Computed values

crystal  space group  system  experiment  functional  theoretical E_gap [eV]
Ru6Ga5Sb  Immm  -  -  DFT-HSE06  0.0
tetragonal Ba-Ca-La compound BaCaLa  P4/nmm  -  -  DFT-r2SCAN  0.0
Y2Ir2O7  Fd-3m  -  band gap 0.4 eV (optical conductivity at low temperature)  DFT-HSE06  0.0
AgAuGa2Se4  I-4  +0.75% uniaxial strain along [100]  -  DFT-r2SCAN  0.2
SnPtS3Se  Pm  -  -  DFT (LDA)  0.8
trigonal GaBP2  P3m1  -1.6% biaxial strain in the (11-20) plane  -  M08-HX  2.6
orthorhombic Sn2Si4C5Ge  Pmm2  at 15 GPa  -  DFT (LDA)  0.0
CeCuSi  P63/mmc  -  -  DFT-r2SCAN  0.0
rhombohedral iron manganese titanium oxide (FeMn2TiO6)  R3  -  -  DFT-HSE06  0.0
Ba2NiThO6  C2/m  -  -  DFT-HSE06  3.0
monoclinic K2TiBr4I2  C2/m  at 1.5 GPa  -  DD-r²SCANH  2.8
tetragonal Ta-Zn-Ga-Al compound TaZnGaAl  I-4m2  -  -  DFT-HSE06  0.0
monoclinic strontium tin iodide (Sr2SnI6)  C2/m  -1.5% biaxial strain in the (001) plane  -  SCAN+rVV10  2.6
rhombohedral Sb2Te3  R-3m  -  band gap 0.3 eV (rhombohedral)  DFT-HSE06  0.5
rhombohedral TaSeS  R3m  4 + 4 superlattice  TaSeS (phase not stated): band gap 0 eV (a metal, no gap)  r²SCAN+D3(BJ)  0.0
orthorhombic cesium magnesium mercury arsenide (CsMg2Hg2As3)  Pmmm  -  -  DFT-r2SCAN  0.3
tetragonal rubidium titanium tungsten nitride (Rb2TiWN4)  I-4  -  -  PBEsol0+SOC  3.4
orthorhombic Mn-Co-Au compound Mn2Co3Au3  Pmmm  -  -  DFT-r2SCAN  0.0
rhombohedral ordered In0.75Al0.25As  R-3m  on the lattice of In3AlP4  -  DFT-PBEsol  0.0
monoclinic Ag16CuHg7Si8O32  P2  -  -  DFT-HSE06  1.6
Anh-B (Mg14Si5O24)  -  +2% biaxial strain in the (001) plane, other dimensions held  -  AM05  4.4
NaAuC2  P4/mmm  (110) surface, 10.5 Å film  -  PBEsol+D3  1.7
pyrochlore Cd2Nb2O7  -  -  -  HSEsol  3.5
orthorhombic Ta-V-W compound Ta24VW7  Fmmm  -  -  DFT-r2SCAN  0.0